Computed values

Calculations on Pd5Cu2In2 (space group P42/mnm) with r2SCAN yield a calculated Eg of 0.00 eV.
Calculations on the point defect Yᵢ in yttrium zirconium oxide (Y₄Zr₃O₁₂) (space group P-1) (in the growth that favours it most) with r2SCAN with HSE06 band edges (remark: further charges may be stable) yield a formation energy ΔEf with the Fermi level at the center of the bandgap of 0.79 eV.
Calculations on intermetallic WPtCu (space group P4/nmm) with r2SCAN yield a Drude plasma frequency of 5.25 eV, a r.m.s. Fermi speed of 6.05 ×10⁵ m/s, a ρλ of 12.3 ×10⁻¹⁶ Ω m², a lowest plasma frequency ωp of 3.64 eV, a ħω_p (max) of 5.89 eV and a resistivity scaling figure of merit ρλ for the best axis of 9.71 ×10⁻¹⁶ Ω m².
With HSE06, we obtain for YScGaN3 (space group Imm2) a calculated min. direct gap of 2.789 eV.
Calculations on intermetallic ScHfMo₄ (space group F-43m) (at 2.5 GPa) with HSE06 yield a V/N of 17.6 Å³/atom.
Calculations on intermetallic TaW₃ (space group Immm) with r2SCAN yield an unscreened Drude ħω_p of 6.60 eV, a smallest eigenvalue of the unscreened plasma frequency tensor of 6.39 eV, a plasmonic quality factor −ε1/ε2 at 633 nm of 0.10, a solar absorptance at zero transmittance of 37 %, a VLT (10 nm film) of 20 % and a width of the photon-energy range with hyperbolic dispersion of 0.00 eV.
With PBEsol, we obtain for LiAlS₂ (lithium aluminum disulfide) (space group R-3m) a lowest optical-branch frequency at the BZ center (negative for an imaginary mode) of -158.1 cm⁻¹.
With r2SCAN, we obtain for Hf₃ScC₂Se₂ (space group P3m1) a reflectivity (450 nm) of 36 %, a reflectivity (550 nm) of 40 %, a reflectivity (633 nm) of 44 % and a reflectivity (650 nm) of 46 %.
With r2SCAN+U shifted to the HSE06 gap, we obtain for Ce₂Se₃O₉ (space group Pnma) a direct absorption onset at α = 1 μm⁻¹ of 3.95 eV, a calculated E_onset − Eg of 0.09 eV, a direct absorption onset at α = 10 μm⁻¹ of 6.42 eV, an α_dir(589 nm) of 0.00 per μm and a photovoltaic efficiency limit of a 0.5 μm film from direct optical transitions of 0.0 %.
With BEEF-vdW, we obtain for the (100) surface of intermetallic TiCo₅ (space group Cmmm) (5.2 Å film) (remark: doubtful: it includes the strain energy of another functional's geometry) a specific surface energy of 2.56 J/m^2.
With r2SCAN, we obtain for strontium copper silver antimonide (SrCu₂AgSb₂) (space group P-3m1) an average interband ε₂ between 800 and 2500 nm of 14.
Calculations on intermetallic Ca₂Ag₄Al₅ (space group Fmmm) with r2SCAN yield a C44 of 20.7 GPa, a C55 of 57.4 GPa and a C66 of 40.6 GPa.
With LDA, we obtain for lithium titanium telluride (LiTiTe₂) (space group P-3m1) a heat of formation of -0.86 eV/atom.
Calculations on Pt on Ga₂AsSb(001) with r2SCAN with HSE06 band edges (remark: this method failed a lab check: a barrier's change between two contacts on one III–V crystal; this method failed a lab check: a barrier's change between two nitrides or other such compounds on Si or Ge) yield an n-type Schottky barrier of 0.255 eV and a p-type Schottky barrier of 0.157 eV.
With r2SCAN, we obtain for titanium copper germanide (TiCuGe) (space group Pnma) a DOS at EF of 0.59 per eV per atom.
Calculations on lanthanum nickel germanide (LaNi₂Ge₂) (space group I4/mmm) with r2SCAN yield a heat of formation of -0.70 eV/atom.
Calculations on strontium calcium tungsten nitride (Sr₂CaWN₄) (space group Pmn2₁) with r2SCAN (remark: elastically unstable) yield a C44 of 43.8 GPa, a C55 of 41.4 GPa and a C66 of -4.4 GPa.
With r2SCAN+U, we obtain for Na₂VCO₇P (space group P2₁) an E above hull of 18 meV/atom and a theoretical density of 2.82 g/cm³.
Calculations on C₁₃H₁₅ClO₇ (space group P1) with HSE06 yield a calculated Eg (direct) of 3.33 eV and a calculated E_gap with SO coupling of 3.14 eV.
Calculations on Sc2PtAuSiSb (space group R3m) with r2SCAN yield a V/N of 20.5 Å³/atom.
Experiment gives Ca2GeO4 (Pnma) a volume of 14.46 Å³/atom (295 K, diffraction). Calculations on Ca2GeO4 (space group Pbam) with HSE06 yield a V/N of 11.8 Å³/atom.
With r2SCAN, we obtain for Sc2InN (space group P63/mmc) a V/N of 17.1 Å³/atom.
Calculations on Cs₄Sb₂O₅ (space group Cm) with r2SCAN+rVV10 yield a theoretical density of 4.90 g/cm³.
Calculations on cesium copper plutonium iodide (Cs₂CuPuI₆) (space group C2/m) with r2SCAN+rVV10 yield an electron density-of-states effective mass of 12 m_e, a 300 K effective density of conduction-band states NC of 1e+21 cm^-3, an energy of the next same-spin conduction band above the lowest conduction band of 0.00 eV, an effective hole mass of 13 m_e, a hole DOS mass mdh of 6.5 m_e and an effective valence band density of states (300 K) of 4.1e+20 cm^-3.
Calculations on Er2Ni12As7 (space group P-6) with r2SCAN yield an average Bader volume of Er of 14.7 Å^3, an average Bader volume of Ni of 11.5 Å^3 and an average Bader volume of As of 16.4 Å^3.
Calculations on intermetallic CaSc₅Bi₆ (space group C2/m) with r2SCAN+rVV10 yield an average interband ε₂ between 800 and 2500 nm of 15.
Calculations on RhNiZn2 (space group P4/mmm) with r2SCAN yield a lowest optical-branch frequency at the BZ center (negative for an imaginary mode) of 87.80 cm⁻¹.
Calculations on InTlBr₂Cl (space group P1) with PET-OMAD-S (machine-learned potential) yield a Voigt–Reuss–Hill shear modulus of 4.95 GPa, a modulus of elasticity (Hill average) of 13.62 GPa, a frequency of the highest optical mode at Γ in the computed cell of 218.3 cm⁻¹, an alloy formation enthalpy from the R3 parent compounds TlInCl₃ and TlInBr₃ of 1.795 meV/atom, a ν (Hill average) of 0.376 and a polycrystalline longitudinal sound velocity of 2.220 km s⁻¹.
With r2SCAN, we obtain for intermetallic Ni₃Al₇ (space group Im-3m) a number of electrons in occupied 3d states per Ni atom of 8.9, an EF-referenced center of mass of the occupied Ni 3d partial DOS of -2.56 eV, a number of electrons in occupied 3p states per Al atom of 2.2 and an EF-referenced center of mass of the occupied Al 3p partial DOS of -3.90 eV.
With r2SCAN, we obtain for La3Pt3In8 (space group C2/m) a number of electrons in occupied 5d states per La atom of 2.2, an EF-referenced center of mass of the occupied La 5d partial DOS of -2.48 eV, a number of electrons in occupied 4f states per La atom of 0.2, an EF-referenced center of mass of the occupied La 4f partial DOS of -1.59 eV, a number of electrons in occupied 5d states per Pt atom of 9.0 and an EF-referenced center of mass of the occupied Pt 5d partial DOS of -3.26 eV.
With r2SCAN, we obtain for calcium iridium oxide (Ca₄IrO₆) (space group R-3c) a theoretical density of 5.32 g/cm³, a ΔE vs. competing phases of 30 meV/atom and an energy of cohesion of 5.55 eV/atom.
Calculations on calcium molybdenum oxide (Ca₂MoO₅) (space group C2) with r2SCAN yield a C46 of -1.6 GPa.